| Formula | Space group | experiment | Theory | Result |
|---|---|---|---|---|
| AsBiO4 | P2_1/m, #11 | AsBiO4 (P21/c): volume = 13.35 Å³/atom (diffraction) | DFT (r2SCAN) | V/N 14.9 Å3/atom |
| GaN2Sc | R-3m, #166 | - | DFT (PBEsol) | min. optical phonon freq. at Γ (imag. as negative) 134.7 cm⁻¹; orientation-averaged phonon thermal conductivity at room temperature 10.38 W/(m·K); in-plane (⊥ c) lattice thermal conductivity at room temperature 11.15 W/(m·K); c-axis lattice thermal conductivity at room temperature 8.834 W/(m·K); mean phonon thermal conductivity κ_ph at room temperature, excluding phonon-isotope scattering 10.43 W/(m·K) |